Simulation summary

Formula	Symmetry	Functional	Atomic volume [Å³/atom]	observed
LiYSe2	P-3m1, No. 164	LDA	21.6	-
MgNiFeO(PO4)2	Pnma	r2SCAN+U	11.0	-
GeSn8C3	P3m1, No. 156	GGA-PBEsol	22.3	-
silver (Ag)	R-3m, No. 166	rev-vdW-DF2	17.5	Ag (Fm-3m): volume 17.05 Å³/atom (293 K, diffraction)
Tl6Zr	Fm-3m, No. 225	r²SCAN	28.2	-
In2Cd3Si2P4S4	P-4, No. 81	r²SCAN	23.5	-
Pd2Ti2La	Fmmm, No. 69	HSE06	20.7	-
RaLaAlO4	P212121	r²SCAN	15.4	-
BeAlB	P-6m2	r²SCAN	9.6	-
TiRbTe2	C2/c, No. 15	r2SCAN+rVV10	38.0	-
La3HfBi5	P63/mcm	r2SCAN+rVV10	30.1	volume 29.77 Å³/atom (293 K, diffraction)
IrCsF6	R-3m, No. 166	r²SCAN	18.2	-
CoMg2Li9O3	P-3m1, No. 164	GGA-PBEsol	12.6	-
ordered Mg0.75Hg0.25Se	P-43m, No. 215	GGA-PBEsol	26.8	-
TaZrMoP3	R3	TM	15.9	-
InLi3F6	P21/c, No. 14	r²SCAN	10.6	-